DFT results

formula & symmetry & system & functional & remark & result & experimental value \\
\hline
cubic CuHfInPd & F-43m & (110)-plane biaxial strain: +4.5% & HSE03 & - & lowest zone-centre optic mode frequency (negative when imaginary) 69.80 cm⁻¹ & - \\
monoclinic CuO8RhS2 (10-1) surface & C2/m & terminated by 3 O over O & DFT (r2SCAN) & - & WF 6.58 eV & - \\
monoclinic CuHS & P2_1 & - & r²SCAN+rVV10 & - & mh* (∥ a) 0.75 m_0; mh* (∥ b) 2.6 m_0; out-of-plane hole effective mass (⊥ ab) 4.2 m_0 & - \\
tetragonal IrMo2Si3 & P4/mmm & - & BEEF-vdW & - & lowest zone-centre optic mode frequency (negative when imaginary) 48.62 cm⁻¹ & - \\
Ia-3 Lu2O3(100) on P21/m TiS3(001) & - & - & r²SCAN+rVV10 with HSE06 band edges & - & VBO (film − the substrate) -0.81 eV; CBO (film − the substrate) 3.82 eV & - \\
hexagonal H9Ir2Li3 & P6_3/mmc & - & r²SCAN shifted to the HSE06 gap & - & zero-frequency electronic refractive index 2.16; electronic part of the relative permittivity (εel) 4.65; real part of the complex refractive index at 589 nm 2.26; optical birefringence (λ → ∞) 0.253; birefringence at a wavelength of 589 nm 0.252; Abbe number 13 & - \\
glassy Si0.93Sr0.07O1.93 & - & - & a learned potential & - & mass density 2.353 g cm⁻³; number density (ρN) 65.760 atoms/nm³; average cation CN 4.170 & - \\
VMn2Ir & Fm-3m & - & DFT (r2SCAN) & - & mean atoms-in-molecules (AIM) basin volume for V 11.0 Å³; mean atoms-in-molecules (AIM) basin volume for Mn 11.3 Å³; mean atoms-in-molecules (AIM) basin volume for Ir 21.5 Å³ & - \\
monoclinic O4Y2Zn & C2/m & - & DFT (r2SCAN) & - & Δa/a0 in percent at a ΔV/V0 of 1% 0.29; percent change in lattice parameter b per 1% change in volume 0.40; % change in c per 1% change in cell volume 0.13 & - \\
CoRh3As4 & Pm & - & DFT (r2SCAN) & - & elastic stiffness constant C11 269 GPa; elastic stiffness constant C12 118 GPa; elastic stiffness constant C13 118 GPa; elastic stiffness constant C22 245 GPa; elastic stiffness constant C23 118 GPa; elastic stiffness constant C33 222 GPa & - \\
Mo(111) on a HfSe2(0001) substrate & - & - & r²SCAN+rVV10 & - & smallest cross-interface atomic separation 2.42 Å; interfacial dipole energy -1.02 eV & - \\
monoclinic C6H6O4 & P2_1/m & - & r²SCAN+rVV10 & - & volume 8.9 Å³ per atom & volume 9.47 Å³/atom (293 K, diffraction) \\
monoclinic Se8Sn2Zr3 & C2/m & zirconium monovacancy (V(Zr)), 2a site (0, 0, 0), most favorable growth conditions for the defect & r²SCAN+rVV10 with HSE06 band edges & further charges may be stable & formation energy at the VBM for charge state +4 2.48 eV; formation energy at the VBM for charge state +2 2.20 eV; formation energy at the VBM for charge state +1 2.15 eV; formation energy at the VBM for charge state 0 2.17 eV; formation energy at the VBM for charge state -2 2.31 eV; formation energy at the VBM for charge state -4 2.46 eV & - \\
tetragonal BaGa2Se4 & I422 & T/K = 300 & r²SCAN+rVV10 & - & lattice thermal conductivity along the a axis within a single 100 nm grain 1.0 W/(m K); b-axis lattice thermal conductivity of a single 100 nm grain 1.0 W/(m K); intragranular κ_lat along the c axis (grain size 100 nm) 4.0 W/(m K) & - \\
tetragonal CrO6TiV & P4_2nm & - & r²SCAN+U shifted to the HSE06 gap & - & calculated absorption threshold measured from the band-gap energy 0.15 eV; direct absorption onset at α = 10 μm⁻¹ 2.16 eV; α_dir(589 nm) 8.2 per μm; limiting efficiency of a 0.5-micrometre-thick solar cell based on the direct absorption spectrum 21.8 % & - \\
tetragonal Pt2SnU2 & P4_2/mnm & - & DFT (r2SCAN) & - & average U Bader charge 1.60 e; average Pt Bader charge -1.45 e; average Sn Bader charge -0.29 e & - \\
cubic LaAlO3(110) covered by PtO2(110) & - & - & r²SCAN+rVV10 with HSE06 band edges & - & VBO (film − the substrate) 0.95 eV; CBO (film − the substrate) -1.80 eV & - \\
monoclinic AgAlSSe & Cc & - & DFT (r2SCAN) & signs depend on the cell's orientation & piezoelectric matrix element d31 (strain-charge form) -1.6 pC/N; piezoelectric matrix element d32 (strain-charge form) 1.8 pC/N; piezoelectric matrix element d33 (strain-charge form) 0.2 pC/N; piezoelectric matrix element d35 (strain-charge form) 1.6 pC/N & - \\
monoclinic Bi2S4Sn2Te & Cm & - & DFT-PBEsol & - & formation enthalpy -0.36 eV/atom & - \\
trigonal F6InKSi & P312 & - & hybrid DFT (HSE06) & - & calculated bandgap 5.30 eV & - \\
monoclinic MgPb2SSeTe & Cm & - & DFT (r2SCAN) & - & transverse wave speed cT in a polycrystalline solid 1.797 km/s; Debye temperature (elastic) 196.5 K & - \\
orthorhombic CuInPt2Sn2Ti3 (010) surface & Imm2 & - & DFT (r2SCAN) & - & specific surface energy 1.77 J/m^2 & - \\
AgInTe2(001) covered by InSb(100), fit 2 & - & - & r²SCAN+rVV10 & not checked against measurements & VBO (film − the substrate) 0.03 eV; CBO (film − the substrate) -0.48 eV & - \\
orthorhombic CuLa4LiO8 & Cmmm & - & DFT (r2SCAN) & - & minimum copper–oxygen bond distance d_min 1.81 Å; minimum lithium–oxygen bond distance d_min 1.91 Å; minimum lanthanum–oxygen bond distance d_min 2.34 Å & - \\